Task: estimate the r2SCAN meta-GGA result for SrAg5 (space group P6/mmm).
Answer: volume 22 Å³ per atom
As measured, it has a volume of 21.47 Å³/atom (diffraction).

Q: What does DFT-LDA give for MgTaNi2 (space group P4/mmm)?
A: The volume is 14 Å³ per atom.

Q: What does r2SCAN meta-GGA give for ordered TiIn0.5Ga0.5 (space group P4/mmm)?
A: The volume is 17 Å³ per atom.

Task: estimate the DFT (PBEsol) result for Sc2SbPO6 (space group R3m).
Answer: volume 14 Å³ per atom

Q: What does r2SCAN meta-GGA give for CsLi4NbO5 (space group P-1)?
A: The volume is 12 Å³ per atom.

Q: What does r2SCAN meta-GGA give for Na2Ga2OSe3 (space group C2) (ε_[010] = -1%, uniaxial)?
A: The volume is 22 Å³ per atom.

Task: estimate the r2SCAN meta-GGA result for Sr2Ag2AsPO8 (space group Amm2) (+2% uniaxial strain along [010]).
Answer: volume 15 Å³ per atom

Task: estimate the SCAN result for ordered Ga0.5In0.5S (space group R3m).
Answer: volume 23 Å³ per atom

Task: estimate the r2SCAN meta-GGA result for LuSc3O6 (space group R-3).
Answer: volume 13 Å³ per atom

Task: estimate the r2SCAN+rVV10 result for C10H8N14Zn (space group P-1).
Answer: volume 11 Å³ per atom

Q: What does r2SCAN+D3(BJ) give for ordered LaI0.5Br2.5 (space group Cm)?
A: The volume is 33 Å³ per atom.

Q: What does PET-MAD-S 1.6 (machine-learned potential) give for Nb4AlSiN2 (space group P-6m2)?
A: The volume is 14 Å³ per atom.

Q: What does r2SCAN meta-GGA give for CsSrP (space group R-3m)?
A: The volume is 40 Å³ per atom.

Task: estimate the PET-OMAD-S (machine-learned potential) result for AuSn2Sb (space group R-3m) ((0001)-plane biaxial strain: +2%).
Answer: volume 25 Å³ per atom

Task: estimate the r2SCAN meta-GGA result for KBeAmF6 (space group P2_1/m).
Answer: volume 14 Å³ per atom

Task: estimate the optB88-vdW result for YO2 (space group P-1).
Answer: volume 13 Å³ per atom
As measured, YO2 (P21/c) has a volume of 17.16 Å³/atom (diffraction).

Q: What does PET-OMAD-S (machine-learned potential) give for Ba3Y4O9 (space group R3) (-1% biaxial strain in the (10-10) plane) (remark: doubtful)?
A: The volume is 16 Å³ per atom.

Q: What does r2SCAN meta-GGA give for TaCo6Zn (space group Fm-3m)?
A: The volume is 12 Å³ per atom.

Task: estimate the r2SCAN meta-GGA result for TaMo (space group Imma).
Answer: volume 17 Å³ per atom

Task: estimate the r2SCAN meta-GGA result for Mg4Pt2InGe (space group P-6m2).
Answer: volume 19 Å³ per atom

Task: estimate the DFT (PBEsol) result for Sr2Sc2O5 (space group C2/m).
Answer: volume 14 Å³ per atom

Task: estimate the CHGNet 0.3.0 (machine-learned potential) result for post-perovskite MgGeO3 (space group Cmcm) (-1% biaxial strain in the (100) plane).
Answer: volume 9 Å³ per atom
Experimentally, unstrained MgGeO3 (C2/c) has a volume of 10.88 Å³/atom (293 K, diffraction).

Q: What does r2SCAN meta-GGA give for KTa(AsO4)2 (space group C2/m)?
A: The volume is 16 Å³ per atom.

Q: What does r2SCAN meta-GGA give for Ba6Zn5In (space group Cmmm)?
A: The volume is 35 Å³ per atom.

Task: estimate the DFT (PBEsol) result for Rh4NiCu5 (space group P3m1).
Answer: volume 12 Å³ per atom

Q: What does r2SCAN meta-GGA give for Hf3C2N (space group Immm)?
A: The volume is 12 Å³ per atom.

Q: What does r2SCAN+D3(BJ) give for Cd4SnS5 (space group Imm2)?
A: The volume is 26 Å³ per atom.

Task: estimate the r2SCAN meta-GGA result for HfMnRu2 (space group Fm-3m).
Answer: volume 15 Å³ per atom

Task: estimate the r2SCAN meta-GGA result for ThZrN2Te (space group P2_1/m).
Answer: volume 21 Å³ per atom

Q: What does r2SCAN meta-GGA give for MoAl2 (space group Pmmn)?
A: The volume is 15 Å³ per atom.

Q: What does r2SCAN+D3(BJ) give for YAP (yttrium monoaluminate) (ε_[100] = -1.2%, uniaxial)?
A: The volume is 10 Å³ per atom.
In the lab, unstrained YAlO3 (P63/mmc) shows a volume of 12.34 Å³/atom (diffraction).

Task: estimate the DFT (PBEsol) result for Ba4Pd4Te3Se (space group Imm2) ((010)-plane biaxial strain: +2%).
Answer: volume 28 Å³ per atom